Simulation summary

| Compound | Space group | System | Functional | Remark | Volume [Å³ per atom] | lab value |
|---|---|---|---|---|---|---|
| Ti6IrBi | Pm-3 | at 1.5 GPa | r2SCAN+SOC | - | 16.7 | - |
| Bi5CuS8 | F-43m | - | r2SCAN+rVV10 | - | 26.4 | - |
| ScAsS3 | Pnma | - | r2SCAN+rVV10 | - | 22.2 | - |
| K2Li2SeTe | P4mm | - | DFT (PBEsol) | - | 26.4 | - |
| C22H12S2 | P21 | - | r2SCAN+D3(BJ) | - | 10.3 | volume 10.66 Å³/atom (293 K, diffraction) |
| Ga3Al | Pm-3m | - | DFT-LDA | - | 16.6 | - |
| K2MgBr2Cl2 | I4/mmm | - | r2SCAN+rVV10 | - | 28.2 | - |
| TlPbI3 | Cmcm | - | r2SCAN+rVV10 | - | 40.6 | volume 40.81 Å³/atom (diffraction) |
| VSn2O6 | P42/mnm | - | PET-OMat-S (machine-learned potential) | not the ground state | 11.8 | - |
| RbAlP | C2/m | - | r2SCAN meta-GGA | - | 25.9 | - |
| La10Cu7O22 | Cmmm | - | r2SCAN+U+rVV10 | - | 13.3 | - |
| W2Ir3Zn | P4/mmm | - | MACE-MPA-0 (machine-learned potential) | - | 14.8 | - |
| Tl2BaO4 | P21/m | - | r2SCANh | - | 17.0 | - |
| Ca2Au3Ga | Pmm2 | - | r2SCAN meta-GGA | - | 22.3 | - |
| ordered MoS0.5Te1.5 | P-3m1 | - | r2SCAN+rVV10 | - | 23.6 | - |
| Ti2Ni2Cu | P4/mbm | - | r2SCAN meta-GGA | - | 13.3 | - |
| D022 NbAl3 | I4/mmm | -2.4% biaxial strain in the (110) plane | r2SCAN+D3(BJ) | - | 14.9 | - |
| CaMo4Au2 | Cmmm | - | r2SCAN meta-GGA | - | 18.0 | - |
| SnPtO4 | Cmmm | -0.75% biaxial strain in the (100) plane | r2SCAN+D3(BJ) | - | 11.3 | - |
| TiTaNbC3 | P4mm | - | SOGGA | - | 10.6 | - |
| TaTe3 | Cmcm | - | r2SCAN+rVV10 | - | 26.9 | - |
| LaNi2Pt | R-3m | - | r2SCAN meta-GGA | - | 18.6 | - |
| RhPtSn | P63/mmc | - | r2SCAN meta-GGA | - | 16.3 | - |
| Y3Pd2In3 | P-62m | -1.6% biaxial strain in the (0001) plane | HSEsol | - | 22.4 | - |
| K2Na2PoTe | P4/nmm | - | DFT-LDA | - | 33.2 | - |
| Mg5In4Bi | P4/mmm | - | r2SCAN meta-GGA | - | 23.8 | - |
| La2MnGaO6 | P21/c | - | r2SCAN+U | - | 12.1 | - |
| NiCu4Zn15 | P4/mmm | - | r2SCAN meta-GGA | - | 13.0 | - |
| YTiP | P4/nmm | - | r2SCAN meta-GGA | - | 18.9 | - |
| Mg2Pd2Al | Immm | +1.5% uniaxial strain along [001] | HSEsol | - | 17.2 | - |
| Ti4Mn3Fe | I4/mmm | +1.6% uniaxial strain along [001] | DFT (PBEsol) | - | 12.7 | - |
| Nb3Se4 | P63/m | - | r2SCAN meta-GGA | - | 22.0 | volume 21.48 Å³/atom (diffraction) |